Simulation summary

formula & space group & theory & thermal expansion coefficient along the a axis at 300 K [10⁻⁶/K] & linear thermal expansion coefficient α$_{b}$ at 300 K [10⁻⁶/K] & lattice thermal expansion coefficient (1/c)(dc/dT) at 300 K [10⁻⁶/K] & measured \\
\hline
rutile magnesium fluoride & - & r2SCAN meta-GGA & 8.0 & 8.0 & 13.4 & linear thermal expansion coefficient = 8.9 10⁻⁶/K (single crystal, in the basal plane, at 273 or 293 K), linear thermal expansion coefficient = 14.5 10⁻⁶/K (along c, 293 K) \\
Ta$_{3}$B$_{2}$ & P4/mbm & r2SCAN meta-GGA & 5.2 & 5.2 & 4.6 & - \\
orthorhombic perovskite yttrium scandate & - & r2SCAN meta-GGA & 7.0 & 2.4 & 12.5 & - \\
Co3In2S2 & R-3m & r2SCAN meta-GGA & 10.5 & 10.5 & 24.0 & - \\
InBi (indium bismuthide) & P4/nmm & r2SCAN+rVV10 & 25.0 & 25.0 & -11.2 & linear thermal expansion coefficient = 61 10⁻⁶/K (B10 tetragonal, in the basal plane, 293 K), linear thermal expansion coefficient = -85 10⁻⁶/K (B10 tetragonal, along c, 298 K) \\